DFT results

r2SCAN gives La3CoNi [C2/m] a mass density of 6.93 g cm⁻³.
r2SCAN gives the ordered In0.4Al0.6P0.6As0.4(100) surface [Imm2] (film thickness 8.1 Å) a surface formation energy of 0.79 J m-2.
SevenNet-l3i5 (machine-learned potential) gives MAX-phase Ta2GaC ((0001) in-plane biaxial strain of +1.2%) an average volume per atom of 14.6 Å³/atom.
r²SCAN+rVV10 predicts that BeTe(110) (F-43m) deposited on Si(110) (Fd-3m) has a valence-band offset (BeTe minus Si) of -0.30 eV.
r²SCAN with spin–orbit coupling gives YCo4Zn [F-43m] a magnetic polarization J (spin only) of 0.83 T.
r²SCAN+D3(BJ) gives trippkeite (CuAs2O4) ((110) in-plane biaxial strain of -0.75%) a net spin moment of 0.14 Bohr magnetons per atom. Experimentally, unstrained CuAs2O4 (tetragonal trippkeite (schafarzikite type), P42/mbc) has a saturation moment per atom of 0.15 μB (1.85 K, SQUID magnetization).
r2SCAN predicts that La2Ga2Al5 [P4/mmm] has a C11 of 130 GPa, a C12 of 45.5 GPa, a C13 of 40.7 GPa, a C33 of 132 GPa, a C44 of 53.2 GPa and a C66 of 61.4 GPa.
r2SCAN gives Nb2Cr4C3 [P-3m1] a heat of formation of -0.07 eV/atom.
r2SCAN gives a pair made of Hf-site Ba and Hf-site Ba (Ba_{Hf}–Ba_{Hf}) in baddeleyite-type HfO2 a metastable (1-/0) charge transition level above the VBM of 1.35 eV and a metastable (4-/3-) charge transition level above the VBM of 1.10 eV.
r²SCAN+rVV10 predicts that Au2SiTe3 [Imm2] has a real part ε1 of the complex permittivity for 633 nm light of 8.2 and an absorptive part ε2 of the complex permittivity for 633 nm light of 10.
HSE06 gives Ba4PoTe3 [Pm-3m] an effective mass of electrons of 0.36 m_e.
r2SCAN gives Ti5CSb3 [P63/mcm] an electron occupation of the 5p subshell per antimony atom of 3.7 and an antimony 5p band centre (filled states only, Fermi level at zero) of -4.22 eV.